Simulation summary

r2SCAN gives YMnFe4S4 (P2/m, monoclinic) a density of 5.18 g/cm³, an energy relative to the most stable decomposition products of 311 meV/atom, a cohesive energy E_c of 4.46 eV per atom and a N(E_F) of 0.43 per eV per atom.
r2SCAN predicts that ScMoRu2 (Fm-3m, cubic) has a net spin moment of 0.00 μ_B/atom.
r2SCAN+rVV10 predicts that Cs5InS4 (I-4) has a net spin moment of 0.00 μ_B/atom.
PBEsol predicts that NaZnSb (P4/nmm, tetragonal) has a mean atomic volume of 23.8 Å³/atom. Experiment gives it a volume of 24.61 Å³/atom (diffraction).
r2SCAN+U predicts that RaCrO4 (I41/amd) has a density of 5.74 g/cm³.
HSE (25% exact exchange in Si, 33% in Ge) defect energies with mass action predicts that Ge grown at 900 °C and doped with Ga to 10^19.7 cm⁻³ has a log₁₀ of the hole density in cm⁻³ of 19.70 and a chemical-potential supersaturation of -0.669 eV.
r2SCAN+rVV10 predicts that ScBr2 (P-3m1, trigonal) has a largest atomic magnetic moment of 0.22 Bohr magnetons, a spontaneous magnetization of 0.00 T, an absolute value of the spin polarization at E_F of 0.0 % and an energy advantage of parallel spin alignment over the best alternative arrangement of -4 meV per magnetic atom.
r2SCAN+rVV10 predicts that BaTlPbBi (Pmmm) has an enthalpy of formation of -0.54 eV per atom.
r2SCAN predicts that AgAl (Pmmn, orthorhombic) has a mean atomic volume of 16.3 Å³/atom. Experimentally, AgAl (R-3m) has a volume of 17.18 Å³/atom (diffraction).
r2SCAN+rVV10 gives KGeAs (R3m, rhombohedral) a density of 3.84 g/cm³, an energy relative to the most stable decomposition products of 26 meV/atom and a cohesive energy E_c of 3.08 eV per atom.
self-consistent phonons (a learned potential corrected by r2SCAN+rVV10, on DFT's structure as the potential relaxed it when warm) gives ordered Cs0.5Rb0.5I (R-3m, rhombohedral) (temperature: 300) a temperature above which the structure is dynamically stable by SCPH with a machine-learning potential corrected to r2SCAN of 0.0 K.
PBEsol predicts that SrCu2Ge2 (I4/mmm) has a B_0 of 82 GPa.